- montroydite (HgO) (Pnma): HSE06+D3 atomic volume 17.2 Å³/atom; vs observed: volume 16.07 Å³/atom (diffraction)
- RbCdBiBr<sub>3</sub>Cl<sub>3</sub> (P1): SOGGA (remark: without LO-TO splitting) highest phonon wavenumber at q = 0 (without LO–TO splitting) 228 cm⁻¹
- Ba2AuCu (R3m), +2.4% uniaxial strain along [1-100], other dimensions held: TM calculated E<sub>g</sub> 0.00 eV
- LaRhPtAs<sub>2</sub> (P4/nmm): DFT (r2SCAN) number of electrons in occupied 4d states per Rh atom 8.3, occupied Rh 4d band centre relative to E<sub>F</sub> -2.72 eV, number of electrons in occupied 4s states per As atom 1.6, occupied As 4s band centre relative to E<sub>F</sub> -11.79 eV, number of electrons in occupied 4p states per As atom 3.5, occupied As 4p band centre relative to E<sub>F</sub> -4.38 eV